Calculated properties

Compound & Space group & System & Theory & Remark & Result & experimental value \\
\hline
Ba2MgMoO6 & R-3m & - & G0W0 from r2SCAN & - & minimum direct gap from r²SCAN-based G₀W₀ 4.03 eV; r2SCAN-based G0W0 direct–fundamental gap difference 0.00 eV & Ba2MgMoO6 (Fm-3m): band gap = 2.7 eV (powder, diffuse reflectance) \\
fluorite-type CoSi2 & - & ε_[001] = +1.5%, uniaxial & r2SCAN & without LO-TO splitting & maximum zone-center phonon frequency (no LO-TO splitting) 346 1/cm & - \\
V2CH & P3m1 & - & r2SCAN & - & shear modulus G 128 GPa; E-modulus 320 GPa & - \\
Li3Au & Fm-3m & -3% uniaxial strain along [001] & SCAN & - & average volume per atom 14.8 A^3/atom & unstrained Li3Au (Fm-3m): volume = 15.64 Å³/atom (diffraction) \\
gamma-VH2 & Fm-3m & - & LDA & without LO-TO splitting & maximum zone-center phonon frequency (no LO-TO splitting) 1409 1/cm & - \\
Ba4Nb2O9 & Imm2 & - & r2SCAN & - & ρ_calc 5.62 g/cc; E_coh 6.23 eV per atom & - \\
FePd2Cu2Be5 & P4/mmm & - & r2SCAN & - & formation energy per atom -0.26 eV per atom & - \\
ThCr2Si2-type BaRu2As2 & - & - & r2SCAN+rVV10 & - & formation energy per atom -0.81 eV per atom & - \\
bcc K & - & - & PBEsol & - & density of states within about 0.4 eV of the Fermi energy 0.765 states/eV per atom; G_H 1.31 GPa; Young's modulus (Voigt–Reuss–Hill average) 3.52 GPa; elastic modulus C11 4.22 GPa; elastic modulus C12 3.51 GPa; elastic modulus C44 2.88 GPa & shear modulus = 1.3 GPa (bcc), Young's modulus = 3.53 GPa (bcc, 90 K), C11 = 3.7 GPa (300 K), C12 = 3.14 GPa (bcc, single crystal, 298 K), C44 = 1.88 GPa (cubic, single crystal, 295 K) \\
ZrSi2N3 & P-3m1 & - & PBE & - & density of states within about 0.2 eV of the Fermi energy 0.252 states/eV per atom & - \\
CuScO2 & R-3m & temperature: 300, grain: 20 & Boltzmann equation in PET-MAD, on a structure that the potential relaxed and DFT didn't & - & relative coherence contribution to the lattice thermal conductivity at 300 K (BTE, machine-learned potential) 1 %; fractional four-phonon scattering rate Γ_4/Γ_tot of heat-carrying phonons at 300 K from the Boltzmann transport equation (BTE) using an ML interatomic potential 14 %; phonon mean free path at 50% cumulative lattice thermal conductivity at 300 K (BTE, machine-learning potential) 60.1 nm; average lattice thermal conductivity at 300 K for a grain size of 20 nm (BTE, machine-learning potential) 7.84 W/m-K & - \\
VReF6 & R-3 & - & r2SCAN+U & - & ρ_calc 5.32 g/cc & - \\
Hf4CN3 & Pm-3m & - & LAK & - & density of states within about 0.2 eV of the Fermi energy 0.247 states/eV per atom & - \\
Ru2Co3Rh & P3m1 & - & PBEsol & - & formation energy per atom 0.16 eV per atom & - \\
Pd2CuIn & P3m1 & - & PBEsol & - & Θ_D (elastic) 262.8 K & - \\
Tm3ScTe6 & Fdd2 & - & r2SCAN & 4f moments left out & net spin moment 0.00 μB/atom & - \\